## tetragonal Ba5Ca2Ta3O15 (I4/m)
HSE06 hybrid DFT results
theoretical gap of one spin: 5.12 eV

## MoFe3Ir12 (P4/mmm)
r2SCAN meta-GGA results
largest spin moment within a sphere: 3.30 μB

## orthorhombic Ca3Bi2O7 (Cmc21)
r2SCAN meta-GGA results
density: 6.10 g/cm³
energy above competing phases: 64 meV/atom
cohesive energy: 4.72 eV/atom
states at Fermi level: 0.21 per eV per atom

## orthorhombic La2TaNbO8 (Pnc2), pressurized to 12 GPa
r2SCAN meta-GGA results
remark: doubtful
hole mass (harmonic mean over directions): 2.450 m_e

## red lead (Pb3O4)
r2SCAN meta-GGA results
highest polar longitudinal frequency: 554 cm-1

## half-Heusler ScAuSn, -1% uniaxial deformation along [001]
HSE06 hybrid DFT results
theoretical smallest direct gap: 1.676 eV

## cubic Gd16Ir4In4O (F-43m)
r2SCAN meta-GGA results
states at the Fermi level per eV per atom of its element (Gd 5d): 0.64
states at the Fermi level per eV per atom of its element (Gd 4f): 0.033
states at the Fermi level per eV per atom of its element (Ir 5d): 0.18
states at the Fermi level per eV per atom of its element (In 5s): 0.024
states at the Fermi level per eV per atom of its element (In 5p): 0.47
states at the Fermi level per eV per atom of its element (O 2p): 0.034

## hexagonal Ca6GaSn2 (P-62m)
r2SCAN meta-GGA results
remark: metallic, and in good metals electrons carry most of the heat
bulk over shear modulus: 1.38
longitudinal sound speed: 4.63 km/s
transverse sound speed: 2.82 km/s
mean sound speed: 3.11 km/s
Debye temperature: 294 K
minimum lattice thermal conductivity: 0.57 W/(m K)

## BaSbO3 (C2/m)
DFT (PBEsol) results
theoretical band gap: 0.54 eV
measured: BaSbO3 (breathing-distorted cubic perovskite, Fm-3m): smallest direct gap 2.54 eV (powder, 300 K, diffuse reflectance spectroscopy)

## monoclinic Hf2FeGe (P21/m)
r2SCAN meta-GGA results
nearest neighbours (Fe–Ge): 2.55 Å
nearest neighbours (Hf–Fe): 2.64 Å

## monoclinic Cs2CePmS4 (P2/m)
r²SCAN+rVV10 results
mean electron mass: 0.60 m_e

## orthorhombic-I HfO2 (Pbca)
r2SCAN meta-GGA results
rms displacement along one axis at 298 K (Hf): 0.051 Å
rms displacement along one axis at 298 K (O): 0.066 Å

## orthorhombic Sc6Cu2Sn (Immm)
r2SCAN meta-GGA results
nearest neighbours (Cu–Cu): 2.37 Å
nearest neighbours (Sc–Cu): 2.57 Å
nearest neighbours (Sc–Sn): 2.93 Å

## Ac2SnTe (I41/amd)
r²SCAN+rVV10 results
energy of formation: -1.41 eV/atom

## cubic LiAc2OsSe6 (Fm-3m)
r2SCAN meta-GGA results
energy of formation: -1.18 eV/atom

## As2Se3(010) on a Ca2SiO4(100) substrate
r²SCAN+rVV10 results
work of separation: 0.413 J/m²
shortest distance across: 2.62 Å
interface dipole: 0.803 eV

## monoclinic PbS3 (P21/m), (001) surface plane
band alignment in G0W0 (on r²SCAN's bands) results
remark: from the mean of two faces 0.6 eV apart
surface ionisation energy by G0W0: 5.22 eV
surface electron affinity by G0W0: 4.39 eV
margin for making hydrogen at pH 7 by G0W0: -0.36 eV
margin for making oxygen at pH 7 by G0W0: -0.04 eV
limiting margin for splitting neutral water by G0W0 at the most stable face: -0.36 eV

## HgBe3S3Se (R3m), -1% uniaxial strain along [11-20]
r2SCAN meta-GGA results
lowest optical phonon at the zone centre (negative if imaginary): 35.63 cm⁻¹
mean electronic relative permittivity: 5.954
long-wavelength refractive index (mean over directions): 2.440

## amorphous Si4O5N2, Mo on Si's site, mean over sites
r2SCAN meta-GGA results
remark: the same calculation in HSE06 failed its lab check in oxides; a learned potential made the glass
transition level above valence band (+2/+1): -0.64 eV
transition level above valence band (+1/0): 1.31 eV
transition level above valence band (0/-1): 3.14 eV

## tetragonal LuNpO4 (P4/mmm)
r²SCAN+U results
sizes of spin moments (with spin-orbit coupling, Np): 1.78 μB
net spin moment (with spin-orbit coupling): 1.89 μB per formula unit

## melt-quenched amorphous Hf–Si–O (16.7 at.% Hf, 16.7 at.% Si and 66.7 at.% O), Y_{Hf} defect, arithmetic mean over sites
r2SCAN meta-GGA results
remark: the same calculation in HSE06 failed its lab check; a learned potential made the glass
transition level above valence band (0/-1): 0.54 eV

## Co2TiGe (Fm-3m)
r2SCAN meta-GGA results
permittivity at 633 nm (ε1): 25

## Ni5Ga3 deposited on F-terminated diamond(001)
r2SCAN meta-GGA results
interface energy: -2.65 J/m²

## monoclinic Ta4MoSe10 (Cm)
r²SCAN+rVV10 results
theoretical band gap: 0.00 eV